Computed values

Cs3K3HgF8 (R-3m, #166) by DFT (r2SCAN) -> number of 5p electrons per cesium atom in filled states 5.9, centroid of the occupied Cs 5p PDOS (E_VBM = 0) -5.90 eV, number of 3p electrons per potassium atom in filled states 6.0, centroid of the occupied K 3p PDOS (E_VBM = 0) -10.53 eV, number of 5d electrons per mercury atom in filled states 9.9, centroid of the occupied Hg 5d PDOS (E_VBM = 0) -3.60 eV
KZn4AsP2 (R-3m) by DFT (r2SCAN) -> electron effective mass mn* (density of states) 2.2 mₑ, effective density of states in the conduction band at 300 K 8.1e+19 cm^-3, energy separation between the two lowest conduction bands 0.55 eV, hole effective mass 0.53 mₑ, DOS effective mass m*_DOS (holes) 1.2 mₑ, 300 K effective density of valence-band states NV 3.3e+19 cm^-3
C22H24O4S2 (P-1, #2) by r2SCAN+rVV10 -> density 1.39 g/cc
CaIrIn3 (Pnma, #62) by DFT (r2SCAN) -> D(EF) 0.49 per eV per atom
ordered Mg0.5Zn0.5SiO3 (C2/c, #15) by DFT (r2SCAN) -> principal component of the electric field gradient at the magnesium site -1.41 ×10²¹ V/m², Mg quadrupolar asymmetry parameter ηQ 0.24, magnitude of the Mg quadrupole coupling constant 6.77 MHz, frequency of the uppermost Mg NQR line 2.01 MHz, principal component of the electric field gradient at the zinc site -9.46 ×10²¹ V/m², Zn quadrupolar asymmetry parameter ηQ 0.31
Ni3Pd2Pt3 (C2/m, #12) by DFT (r2SCAN) -> net magnetic moment μ 0.55 μB/atom
AuSn4 (I41/a, #88) by DFT (r2SCAN) -> ρλ product along the least favorable axis 12.8 ×10⁻¹⁶ Ω m²
D024 ZrPd3 (P63/mmc, #194) by optB88-vdW -> formation energy from the elements -0.85 eV atom⁻¹ [measured: formation enthalpy -0.8747 eV/atom (powder, direct synthesis calorimetry)]
Cu2ZrSb2O4Se2 (I4/mmm, #139) by DFT (r2SCAN) -> 450 nm reflectance 33 %, 550 nm reflectance 36 %, 633 nm reflectance 39 %, 650 nm reflectance 39 %
Ba2AgBiO6 (Fm-3m, #225) by DFT (r2SCAN) -> number of 4d electrons per silver atom in filled states 9.0, mean energy of the filled silver 4d states measured from the Fermi level -4.45 eV, number of 5p electrons per barium atom in filled states 5.9, mean energy of the filled barium 5p states measured from the Fermi level -11.17 eV, number of 6s electrons per bismuth atom in filled states 1.0, mean energy of the filled bismuth 6s states measured from the Fermi level -9.21 eV
orthorhombic IrF6 by r2SCAN+rVV10 shifted to the HSE06 gap -> refractive index along the a axis at 589 nm 1.95, refractive index at 589 nm for light polarized along b 1.94, refractive index nc at 589 nm 1.95
Fe10OF19 (Amm2, #38) by r2SCAN+U -> energy above the ground-state hull 11 meV atom⁻¹, density 4.29 g/cc